Simulation summary

compound  space group  case  method  remark  result  experimental value
alpha-aluminium trifluoride  -  holes  r2SCAN + SOC  The holes are so heavy that they may hop rather than move in bands, which the calculation assumes  highest power factor normalised by the relaxation time at 300 K 26 ×10¹⁰ W/(m K² s); highest power factor normalised by the relaxation time at 600 K 42 ×10¹⁰ W/(m K² s); highest power factor normalised by the relaxation time at 900 K 45 ×10¹⁰ W/(m K² s)  -
EuPSe3  P21/c, #14  -  r2SCAN+rVV10  -  splitting between the top valence band and the next same-spin band 0.00 eV; ΔE to VB top of opposite spin 1.96 eV  -
Cu3S8Sn  R-3, #148  -  r2SCAN+rVV10  -  V/N 17.3 Å3/atom  -
K2Cu2(SO4)3  P212121  -  r2SCAN shifted to the HSE06 gap  -  long-wavelength refractive index 1.60; electronic part of the relative permittivity (εel) 2.56; real refractive index (589 nm) 1.62; Δn(λ → ∞) 0.052; birefringence Δn at 589 nm 0.060; Abbe's number 37  -
Ag14AlIn  Amm2, #38  -  r²SCAN  -  Ag 4d PDOS per atom integrated over occupied states 9.9; centre of gravity of the occupied Ag 4d states with respect to the Fermi energy -4.88 eV; In 5s PDOS per atom integrated over occupied states 1.3; centre of gravity of the occupied In 5s states with respect to the Fermi energy -6.23 eV; In 5p PDOS per atom integrated over occupied states 2.6; centre of gravity of the occupied In 5p states with respect to the Fermi energy -3.62 eV  -
CeCuSe3Tl  Cmcm, #63  -  r2SCAN+rVV10  -  electron density-of-states effective mass 21 m_0; effective conduction band density of states (300 K) 2.4e+21 cm⁻³; splitting between the lowest and second-lowest conduction bands 0.00 eV; valence-band hole effective mass 1.9 m_0; density of states effective mass of holes 2.9 m_0; effective valence band density of states (300 K) 1.2e+20 cm⁻³  -
Na2CdUBr8  P2/m  -  r2SCAN+U  -  computed VBM–CBM gap 1.70 eV  -
CdCrIO6  P312, #149  (11-20) face, film thickness 5.1 Å  r2SCAN+rVV10  not the ground state  surface ionization potential (IP) 6.04 eV  -
Fe15Ge  Cmmm, #65  -  r2SCAN + SOC  -  total spin magnetisation (μ₀M_spin) 2.40 T  -
GaP  P42/mnm  -  GFN1-xTB (tight binding)  -  V/N 23.7 Å3/atom  GaP (F-43m): volume = 20.24 Å³/atom (diffraction)
rubidium permanganate  Pnma, #62  electrons  HSE06 + SOC  The electrons are so heavy that they may hop rather than move in bands, which the calculation assumes  thermopower S with 1e+18 carriers/cm³ at 300 K -725 uV/K; thermopower S with 1e+19 carriers/cm³ at 300 K -528 uV/K; thermopower S with 1e+20 carriers/cm³ at 300 K -335 uV/K; thermopower S with 1e+21 carriers/cm³ at 300 K -169 uV/K  -
molybdenum(VI) fluoride  Pnma, #62  -  r2SCAN+rVV10  -  V/N 13.4 Å3/atom  volume = 14.16 Å³/atom (diffraction)
AgAl4Ba2Zn3  P-4m2, #115  -  r²SCAN  -  EFG tensor eigenvalue Vzz for Ba 2.40 ×10²¹ V/m²; ηQ(Ba) 0.33; magnitude of the Ba quadrupole coupling constant 13.7 MHz; highest pure quadrupole resonance frequency of barium 6.98 MHz  -
CoO24P6Sb2V3  P1, #1  -  r2SCAN+U  -  shortest P–O bond length 1.49 angstrom; shortest V–O bond length 1.79 angstrom; shortest Co–O bond length 1.96 angstrom; shortest Sb–O bond length 2.03 angstrom  -
GaNTi2  R-3m, #166  under an applied pressure of 20 GPa  r²SCAN  -  lowest Γ-point phonon frequency excluding acoustic modes (imaginary reported as negative) 160.5 cm⁻¹  -
Ti6CN2  P42/mnm  neutral N vacancy, N-rich  r²SCAN  -  formation energy E_f 4.89 eV  -
half-Heusler ScNiSb  F-43m  temperature: 300, bands: hse06, carriers: holes, doping: 19  r2SCAN's bands fitted to HSE06's (with spin-orbit coupling)  -  HSE06+SOC band gap of the bands used 0.35 eV  -
Cu3Se2Te2V  Cmm2, #35  300 K  r²SCAN  -  lattice component of thermal conductivity (κl) 6.1 W m⁻¹ K⁻¹; kL (no isotope scattering) 6.2 W m⁻¹ K⁻¹; lattice thermal conductivity at a grain size of 100 nm 3.1 W m⁻¹ K⁻¹; lattice contribution to the thermal diffusivity 3.7 mm²/s; ρc_v 1.65 MJ/(m³ K); specific-heat-weighted anharmonic phonon linewidth in percent of frequency 1.1  -
Ni4P2Tb  P42/mnm, #136  -  r²SCAN  -  ħω_p (intraband, unscreened) 2.82 eV; lowest principal unscreened plasma frequency 2.60 eV; quasi-static Q_LSPR (−ε1/ε2) at 633 nm 0.21; solar absorptance at zero transmittance 43 %; visible light transmittance of a 10 nm film 35 %; average interband ε₂ between 800 and 2500 nm 39  -
GaSe2TeY4  P2/m, #10  -  r2SCAN+rVV10  -  Y 4d PDOS per atom integrated over occupied states 2.1; centre of gravity of the occupied Y 4d states with respect to the Fermi energy -3.07 eV; Ga 4s PDOS per atom integrated over occupied states 1.2; centre of gravity of the occupied Ga 4s states with respect to the Fermi energy -6.11 eV; Ga 4p PDOS per atom integrated over occupied states 2.6; centre of gravity of the occupied Ga 4p states with respect to the Fermi energy -1.25 eV  -
AgNpSe3Tl  Cmcm, #63  -  HSE  -  computed direct band gap 1.71 eV  -
SiZr3  I4/mmm, #139  -  r²SCAN  -  width of the photon-energy range with hyperbolic dispersion 0.00 eV; average interband ε₂ between 800 and 2500 nm 45  -
SSc4Se3Te2  C2, #5  ε_biax = -2% in the (010) plane  GGA-PBEsol  without LO-TO splitting  highest Γ-point phonon frequency 317 cm⁻¹  -
AmAtBi2O4  P4/mmm, #123  -  r²SCAN  -  largest sphere-integrated spin magnetic moment 5.54 Bohr magnetons  -
AsHf2Sc  Cmcm, #63  -  MACE-MPA-0 (machine-learned potential)  -  V/N 20.5 Å3/atom  -
Au2IrY5  Pbam, #55  -  r²SCAN  -  mean net atomic charge of Y from Bader analysis 1.55 e; mean net atomic charge of Ir from Bader analysis -3.02 e; mean net atomic charge of Au from Bader analysis -2.36 e  -
F5N3OZr4  P21/c, #14  -  r²SCAN  -  enthalpy of formation -3.21 eV atom⁻¹  -
Ag3SnTe4  I-42m, #121  -  r2SCAN+rVV10  -  net spin moment 0.00 μ_B/atom  -
Zr6Ir5Cu  Immm  -  r²SCAN  -  enthalpy of formation -0.77 eV atom⁻¹  -
BiLa3N  Pm-3m, #221  -  r2SCAN+rVV10  -  density of states at the Fermi energy 0.79 per eV per atom  -
AgAs3Rb2Se6  P21/c, #14  vacancy on the Se sublattice, atomic position 4e: 0.25, 0.58, 0.96  r2SCAN+rVV10 with HSE06 band edges  further charges may be stable  trap level Et − Ev (0/+2) 0.24 eV; trap depth Ec − Et (0/+2) 1.90 eV  -
HfZrO4  Pc  Mg on Hf's site next to Y on Zr's site, an ordered alloy  HSE  the host may rearrange around Mg_Hf–Y_Zr(0)  trap level Et − Ev (-1/0) 1.18 eV; trap depth Ec − Et (-1/0) 4.41 eV  -